La3Cu3Sb4 (I-43d): theory against experiment

Lattice constant a
- calculated, DFT (PBEsol): 9.747 Å
- calculated, r2SCAN meta-GGA: 9.888 Å
- lab: 9.83 Å

Lattice thermal conductivity at 300 K
- calculated, Boltzmann equation in r2SCAN: 2.42 W/(m K)
- lab: 2.5 W/(m K) (thermal conductivity, 300 K, less the electrons' part)